compound; symmetry; case; observed; functional; remark; result
hexagonal close-packed yttrium; -; -; cohesive energy 101 kcal/mol (298 K); r2SCAN; -; E_coh 4.12 eV/atom
triclinic K10Be4O9; P-1; -; -; r2SCAN; -; "hull distance 6 meV/atom; cohesive energy (E_coh) 4.04 eV/atom; ρ_calc 2.55 g cm⁻³"
monoclinic Hg3Tl4O2; C2/m; -; -; r2SCAN+rVV10; -; "O 2p orbital occupancy per atom 4.9; occupied O 2p band centre relative to EF -2.88 eV"
orthorhombic Mo3Sb2O12; Pbcn; -; -; r2SCAN; -; magnetic moment 0.00 μB per atom
Ni2Ge; P4/nmm; -; -; r2SCAN; -; "plasma energy ħω_p 3.13 eV; Fermi velocity vF (rms) 3.94 ×10⁵ m/s; figure of merit ρ0λ 23.3 ×10⁻¹⁶ Ω m²; minimum plasma frequency 2.75 eV; ωp,max 3.30 eV; ρλ along the most favorable axis 20.0 ×10⁻¹⁶ Ω m²"
alpha-tin selenide; Pnma; strained +2.25% in shear between [010] and [100]; unstrained SnSe (orthorhombic layered, Pnma): smallest direct gap 1.06 eV (single crystal, 300 K, spectroscopic ellipsometry); r2SCAN+rVV10; doubtful: the cell may not be fully relaxed; theoretical direct gap Eg,dir 1.152 eV
KZnPuO5; C2/c; -; -; r2SCAN; -; theoretical band gap Eg 1.51 eV
hexagonal ScCu2Zn9; P6/mmm; -; -; r2SCAN; -; theoretical band gap Eg 0.00 eV
Cmcm ScSi(001) on P41212 TeO2(100); -; -; -; r2SCAN+rVV10; -; "minimum atom–atom distance between film and substrate 1.95 Å; interface dipole barrier 0.134 eV"
tetragonal strontium hafnate; -; Cu substitutional on Hf (CuHf), substitution level 1/6; -; r2SCAN; -; "net magnetic moment of the simulation cell (spin only) 1 Bohr magnetons; largest local magnetic moment (spin contribution) 0.597 Bohr magnetons"
VFePt2; P4/mmm; -; -; r2SCAN; -; D(EF) 0.56 per eV per atom
triclinic Ca2V2O7(101)/tetragonal CaMoO4(112) heterojunction; -; -; -; r2SCAN+rVV10 with HSE06 band edges; -; "valence-band offset (film minus the substrate) 0.000866 eV; conduction-band offset (film minus the substrate) -0.309 eV"
monoclinic Rb3Sr2NpSe6; C2/m; -; -; r2SCAN+rVV10 shifted to the HSE06 gap; -; "theoretical blueshift of the absorption onset from the bandgap 0.32 eV; direct optical absorption onset E_onset at 10 μm⁻¹ 1.94 eV; α_dir(589 nm) 13 per μm; theoretical maximum power conversion efficiency of a 0.5 μm thick solar cell from direct absorption 24.5 %"
trigonal YAgS2; P3m1; -; -; r2SCAN; -; "main Raman peak position 53 cm-1; % of total integrated Raman intensity in the dominant peak 68; scattering efficiency of the strongest Raman line 2300 ×10⁻⁹ per cm per sr; summed Raman efficiency ΣS_i (all peaks) 3300 ×10⁻⁹ per cm per sr; orientationally averaged clamped-ion permittivity 6.20"
trigonal PdAuAgSn2; P3m1; -; -; PBEsol; -; bulk modulus B0 103 GPa
tetragonal Fr2NbBr5Cl; I4mm; -; -; r2SCAN+rVV10; -; largest sphere-integrated spin magnetic moment 0.62 Bohr magnetons
orthorhombic Hf2TiFe; Imm2; -; -; r2SCAN; -; D(EF) 0.71 per eV per atom
orthorhombic sodium yttrium orthosilicate (NaYSiO4); Pnma; -; -; r2SCAN; -; theoretical band gap Eg 4.98 eV
TbGaI; P-3m1; (0001) surface; -; r2SCAN+D4; -; surface energy σ 0.09 J/m^2
CdInPSe; R3m; Ag on In's site; -; the study of a defect (r2SCAN+rVV10, against HSE06's band edges); -; defect formation energy for a midgap Fermi level, minimized over the allowed atomic chemical potentials 2.36 eV
rhombohedral YMnNi2; R-3m; -; -; r2SCAN + spin-orbit coupling; -; nickel orbital moment m_orb for S ∥ a 0.007 Bohr magnetons
ZrAgAu; P21/m; -; -; r2SCAN; -; "mean atoms-in-molecules (AIM) charge on Zr 1.59 e; mean atoms-in-molecules (AIM) charge on Ag -0.46 e; mean atoms-in-molecules (AIM) charge on Au -1.13 e"
monoclinic Co3Ni7; C2/m; -; -; r2SCAN; -; "mean atoms-in-molecules (AIM) charge on Co 0.19 e; mean atoms-in-molecules (AIM) charge on Ni -0.08 e"
YScB4; Immm; -; -; mBEEF; -; average volume per atom 11.1 A^3/atom
monoclinic Y4Sc2Zn3C3; C2/c; -; -; r2SCAN; -; D(EF) 0.62 per eV per atom
tetragonal BaAl2Zn2; I4/mmm; -; -; PBEsol; -; bulk modulus B0 56 GPa
monoclinic Pt8Al2Si; C2/m; -; -; r2SCAN; -; bulk modulus B0 210 GPa
β-BaCu4S3(010) grown on tetragonal Sr2TiO4(001); -; -; -; r2SCAN+rVV10; -; "separation work 0.75 J/m^2; minimum atom–atom distance between film and substrate 2.50 Å; interface dipole barrier 0.22 eV"
TiRu3C; Pm-3m; -; -; MACE-MPA-0 (machine-learned potential); -; wavenumber of the lowest-lying optical phonon at the Brillouin zone centre (negative if imaginary) 63.33 cm-1
monoclinic RuAsTe; P2_1/c; -; -; r2SCAN; -; "Ru-projected mean phonon frequency 210 cm-1; As-projected mean phonon frequency 207 cm-1; Te-projected mean phonon frequency 152 cm-1"
tetragonal BaV5O8; P4/m; lattice parameters set to BaNb5O8 values; -; HSE06; -; theoretical band gap Eg 0.00 eV
monoclinic In2MoO5; C2/c; -; -; HSE06; -; ΔHf -1.65 eV/atom